First-principles data

Within Boltzmann equation in the hybrid HSE06, AlNbO$_{4}$ (space group #13) (temperature: 300, grain: 20) is found to have a HSE06-BTE ⟨κ$_{l}$⟩ at 300 K of 10.23 W m⁻¹ K⁻¹, a HSE06 Boltzmann-transport lattice thermal conductivity κ$_{l}$ along the poorest-conducting direction at 300 K of 6.82 W m⁻¹ K⁻¹, a ratio of maximum to minimum directional lattice thermal conductivity at 300 K from the Boltzmann transport equation with HSE06 of 1.91, a phonon ⟨Γ/ω⟩ at 300 K (HSE06, BTE) of 1.59 %, a proportion of lattice thermal conductivity due to interband phonon tunnelling at 300 K (Boltzmann transport, HSE06) of 5.39 % and a HSE06 mean lattice thermal conductivity κ$_{lat}$ at 300 K including boundary scattering in 20 nm grains of 4.93 W m⁻¹ K⁻¹. Experiment gives AlNbO4 (C2/m) a thermal conductivity of 2 W/(m K) (polycrystal, 90.6% dense, 298 K, laser flash with DSC heat capacity).
zinc-blende CdSe (temperature: 300) was studied in Boltzmann equation in the hybrid HSE06, where its HSE06-BTE ⟨κ$_{l}$⟩ at 300 K equals 10.19 W m⁻¹ K⁻¹, its HSE06 Boltzmann-transport lattice thermal conductivity κ$_{l}$ along the poorest-conducting direction at 300 K equals 10.19 W m⁻¹ K⁻¹, its ratio of maximum to minimum directional lattice thermal conductivity at 300 K from the Boltzmann transport equation with HSE06 equals 1.00, its phonon ⟨Γ/ω⟩ at 300 K (HSE06, BTE) equals 2.85 % and its proportion of lattice thermal conductivity due to interband phonon tunnelling at 300 K (Boltzmann transport, HSE06) equals 1.45 %. Measurements on CdSe (wurtzite, P63mc) find a thermal conductivity of 0.09 W/(cm K) (300 K).
FeVO$_{4}$ (space group #63) (temperature: 300) was studied in Boltzmann equation in the hybrid HSE06 (remark: without scattering by spins), where its HSE06-BTE ⟨κ$_{l}$⟩ at 300 K equals 8.11 W m⁻¹ K⁻¹, its HSE06 Boltzmann-transport lattice thermal conductivity κ$_{l}$ along the poorest-conducting direction at 300 K equals 6.88 W m⁻¹ K⁻¹ and its ratio of maximum to minimum directional lattice thermal conductivity at 300 K from the Boltzmann transport equation with HSE06 equals 1.44.
AlVO$_{4}$ (space group #2) (temperature: 300) was studied in Boltzmann equation in the hybrid HSE06, where its HSE06-BTE ⟨κ$_{l}$⟩ at 300 K equals 8.43 W m⁻¹ K⁻¹, its HSE06 Boltzmann-transport lattice thermal conductivity κ$_{l}$ along the poorest-conducting direction at 300 K equals 7.10 W m⁻¹ K⁻¹, its ratio of maximum to minimum directional lattice thermal conductivity at 300 K from the Boltzmann transport equation with HSE06 equals 1.37, its phonon ⟨Γ/ω⟩ at 300 K (HSE06, BTE) equals 1.26 % and its proportion of lattice thermal conductivity due to interband phonon tunnelling at 300 K (Boltzmann transport, HSE06) equals 7.75 %.
Ga2Al2Sb2O9 (space group Pbam) (temperature: 300) was studied in Boltzmann equation in the hybrid HSE06, where its HSE06-BTE ⟨κ$_{l}$⟩ at 300 K equals 9.31 W m⁻¹ K⁻¹, its HSE06 Boltzmann-transport lattice thermal conductivity κ$_{l}$ along the poorest-conducting direction at 300 K equals 7.89 W m⁻¹ K⁻¹, its ratio of maximum to minimum directional lattice thermal conductivity at 300 K from the Boltzmann transport equation with HSE06 equals 1.45, its phonon ⟨Γ/ω⟩ at 300 K (HSE06, BTE) equals 1.38 % and its proportion of lattice thermal conductivity due to interband phonon tunnelling at 300 K (Boltzmann transport, HSE06) equals 4.76 %.